compound	symmetry	system	functional	remark	result	observed
Zr6VBi2	P-62m	-	DFT (r2SCAN)	-	bandgap calculated with spin–orbit coupling (SOC) 0.00 eV	-
Hf₆CuGa₂	P6̄2m	-	DFT (r2SCAN)	-	bandgap calculated with spin–orbit coupling (SOC) 0.00 eV	-
Sr₃Pt₃Zn₂	Cmcm	-	DFT (r2SCAN)	-	bandgap calculated with spin–orbit coupling (SOC) 0.00 eV	-
Ca₃Co₄Sn₁₃	Pm3̄n	-	DFT (r2SCAN)	-	bandgap calculated with spin–orbit coupling (SOC) 0.00 eV	band gap 0 eV (Pr3Rh2Sn13 type, cP40, a metal, no gap)
Sr₆Bi₃O₂	I4/mmm	-	r2SCAN+rVV10	-	bandgap calculated with spin–orbit coupling (SOC) 0.00 eV	-
W₀.₆₃₉Mo₀.₃₆₁Se₂	P6₃/mmc	random solid solution	hybrid DFT (HSE06)	-	bandgap calculated with spin–orbit coupling (SOC) 1.41 eV; calculated lowest direct bandgap 1.87 eV; calculated E_g bowing factor 0.04 eV	-
DyV₆Sn₆	P6/mmm	-	DFT (r2SCAN)	4f levels left out	bandgap calculated with spin–orbit coupling (SOC) 0.00 eV	-
SbAs	R3m	-	r2SCAN+rVV10	-	bandgap calculated with spin–orbit coupling (SOC) 0.00 eV	band gap 0 eV (metallic, no gap)
Y3Bi2As	I4/mmm	-	hybrid DFT (HSE06)	-	bandgap calculated with spin–orbit coupling (SOC) 0.00 eV	-
NiSnS	Pca2₁	-	hybrid DFT (HSE06)	-	bandgap calculated with spin–orbit coupling (SOC) 0.00 eV	-
InTeS2	R-3m	-	r2SCAN+rVV10	-	bandgap calculated with spin–orbit coupling (SOC) 0.00 eV	-
Hf₂Pd₅Pt	Pbam	-	DFT (r2SCAN)	-	bandgap calculated with spin–orbit coupling (SOC) 0.00 eV	-